Computed values

Ba2InTiTe5 in Cmc21 by r²SCAN+rVV10 => largest sphere-integrated spin magnetic moment 0.96 μB, total energy of the lowest non-AM ordering minus that of the lowest AM ordering -0.3 meV per magnetic atom
Sr12Zn2Co6O25 in C2/m by r²SCAN+U => largest sphere-integrated spin magnetic moment 2.78 μB, total energy of the lowest non-AM ordering minus that of the lowest AM ordering -67 meV per magnetic atom
V3Se4 in P63/m by r²SCAN => largest sphere-integrated spin magnetic moment 1.92 μB
Na2ScPuS4 in P2/m by r²SCAN => largest sphere-integrated spin magnetic moment 4.68 μB
MnPd2Au2 in C2/m by r²SCAN => largest sphere-integrated spin magnetic moment 4.26 μB
Cu5Mn2O10 in P-1 by r²SCAN+U => largest sphere-integrated spin magnetic moment 1.50 μB
Ba4AcIr3O12 in C2/m by r²SCAN => largest sphere-integrated spin magnetic moment 0.47 μB
MnO(SO4) in Pnma by r²SCAN+U => largest sphere-integrated spin magnetic moment 2.25 μB, total energy of the lowest non-AM ordering minus that of the lowest AM ordering -2.8 meV per magnetic atom
MAX-phase Mn2GaC by r²SCAN => largest sphere-integrated spin magnetic moment 2.38 μB, average spin splitting within 1 eV below the valence band maximum 0.035 eV, mean spin-splitting energy over the first 1 eV of the unoccupied bands 0.024 eV, maximum spin polarisation of the current 0.0 %, total energy of the lowest non-AM ordering minus that of the lowest AM ordering 12 meV per magnetic atom; vs measured: Mn2GaC (P63/mmc): ordered moment 1.51 μB (film, 150 nm, for Mn, 300 K, neutron diffraction)
MnInBr3 in Pnma by r²SCAN+U+rVV10 => largest sphere-integrated spin magnetic moment 4.52 μB, average spin splitting within 1 eV below the valence band maximum 0.008 eV, mean spin-splitting energy over the first 1 eV of the unoccupied bands 0.005 eV, total energy of the lowest non-AM ordering minus that of the lowest AM ordering 0.2 meV per magnetic atom
NiPdPtGa in F-43m by r²SCAN => largest sphere-integrated spin magnetic moment 0.54 μB
BiMnIn2S6 in P21/m by r²SCAN+rVV10 => largest sphere-integrated spin magnetic moment 3.45 μB
Pu2Zn17 in R-3m by r²SCAN => largest sphere-integrated spin magnetic moment 5.03 μB
Mn2PdPt in I4/mmm by r²SCAN => largest sphere-integrated spin magnetic moment 4.08 μB; vs measured: Mn2PdPt (L1_0 (CuAu-I type), Pt/Pd disordered, P4/mmm): ordered moment 4.093 μB (for Mn, 296 K, neutron powder diffraction)
WCrPt14 in P4/mmm by r²SCAN => largest sphere-integrated spin magnetic moment 3.01 μB
Tl2NiCl5 in P4/mmm by r²SCAN+U+rVV10 => largest sphere-integrated spin magnetic moment 1.10 μB